Computed values

BaBF₅ (space group Pmn2₁, orthorhombic), +0.5% equibiaxial strain in (001) by HSE → unit-cell edge length a 5.032 Å, b-axis length 8.634 Å, lattice parameter c 4.500 Å, density 4.130 g/cm³, mean nearest-neighbour (NN) spacing 1.768 Å, minimum distance from B to its nearest neighbors 1.376 Å
Y₂Si (space group P6̄2m, hexagonal) by r²SCAN → plasma energy ħω_p 2.01 eV, root mean square (RMS) electron velocity on the Fermi surface 3.41 ×10⁵ m/s, ρλ 44.3 ×10⁻¹⁶ Ω m², minimum unscreened plasma frequency 1.38 eV, max. plasma freq. 2.88 eV, product of resistivity and electron mean free path along the most favourable axis 21.8 ×10⁻¹⁶ Ω m²
MgIn₅Ga (space group Pbcm, orthorhombic) by r²SCAN → shear modulus G 5 GPa, Young's modulus 16 GPa
CaMg₂Ag₂Sn₂(101̄1) (space group R3̄m, rhombohedral), top layer half a layer of Sn, then Ag by r²SCAN → WF 4.40 eV
fergusonite gadolinium niobate by r²SCAN → volume per atom 12.7 Å3/atom
SrAu3Al3 (space group Pmmn) by r²SCAN → intensity reflection coefficient at 450 nm 47 %, intensity reflection coefficient at 550 nm 56 %, intensity reflection coefficient at 633 nm 71 %, intensity reflection coefficient at 650 nm 72 %
HfTa2B2 (space group P4/mbm) by r²SCAN → volume per atom 13.1 Å3/atom
TlTaOBr4 (space group C2) by r²SCAN+rVV10 → NN Ta–O separation 1.85 Å, NN Ta–Br separation 2.54 Å, NN Tl–Br separation 3.31 Å
LiAlSe₂ (lithium aluminum selenide) (space group I4̄2d, tetragonal), -2.4% [100] uniaxial strain by TASK → calculated bandgap 4.70 eV [lab value: unstrained LiAlSe2 (Pna21): band gap 3.6 eV (powder, optical band gap)]
Sr2MnTaO6 (space group P21/c) by r²SCAN+U → magnetization M 0.00 μ_B/atom
YSc₇N₈ (space group R3̄m, rhombohedral) by SevenNet-0 (machine-learned potential) → C44 95.92 GPa, Poisson's ratio νH in the Hill approximation 0.273, longitudinal sound velocity vl (polycrystalline) 8.393 km/s, transverse elastic wave velocity in the polycrystal 4.693 km/s, elastic-constant Debye temperature TD 680.7 K
Li₂InScSSe₃ (space group P1, triclinic) by LDA → calculated lowest direct band-gap energy E_dir 2.351 eV
ordered Ta₁.₅Nb₀.₅O₅ (space group Cm, monoclinic) by GGA-PBEsol → volume per atom 13.8 Å3/atom
CuNi₈Rh₁₅O₃₂ (space group Cm, monoclinic) by r²SCAN+U (remark: the magnetic order is undecided) → largest local moment 1.64 μ_B, saturation magnetisation μ_0M_s 0.04 T, energy of the lowest non-ferromagnetic order relative to the ferromagnetic state -8 meV per magnetic atom
Ta3Cr3N (space group Fd-3m), compare: mixture by RPBE → RPBE equilibrium volume 13.63 Å3/atom, RPBE enthalpy of formation ΔHf at 0 K -0.398 eV per atom, maximum local magnetic moment (RPBE) 0.33 μ_B
Hf₂TiNbN₄(112̄0) (space group R3m, rhombohedral), 7.8-Å-thick slab by r²SCAN+D3(BJ) → density of states within about 0.2 eV of the Fermi energy 0.449 states/eV per atom